crystal	symmetry	case	method	atomic volume [Å³/atom]	lab value
La3Pd2Sn4	C2/m	-	r2SCAN	27	-
MoN2Ti	P63/mmc, No. 194	-	r2SCAN	10	-
RuAl2	Fddd	+0.75% uniaxial strain along [010]	HSE06	14	-
P3Sr	C2/m, No. 12	pressurized to 1 GPa	r2SCAN	22	-
Cl8H2SbTl	P-1, No. 2	-	r²SCAN+rVV10	26	-
As4CaCo3Rh3	P-6m2, No. 187	-	r2SCAN	15	-
As2CrMo	Pmc21, No. 26	pressurized to 12 GPa	PBEsol	14	-
CV2	P-3m1, No. 164	+1.2% [11-20] uniaxial strain	PBEsol	11	unstrained CV2 (Pbcn): volume 10.99 Å³/atom (diffraction)
rock-salt OSr	-	-2.4% [111] uniaxial strain	PBEsol	17	unstrained OSr (Fm-3m): volume 17.01 Å³/atom (diffraction)
LiAg4	I4/m	-	r2SCAN	17	-
As2Ga3P	I-4m2, No. 119	-	r²SCANh	22	-
Ba2NpO6Tl	C2/m, No. 12	-	r2SCAN	18	-
Mn3Be2Si4	C2/c	-	r2SCAN	10	-
ReMnB4	P-6m2	-	r2SCAN	8	-
Th7Rh3	P63mc	-	revTPSS	27	volume 27.40 Å³/atom (diffraction)
AlGaNbTi	Pmmm, No. 47	-1% equibiaxial strain in (100)	PET-OMat-S (machine-learned potential)	16	-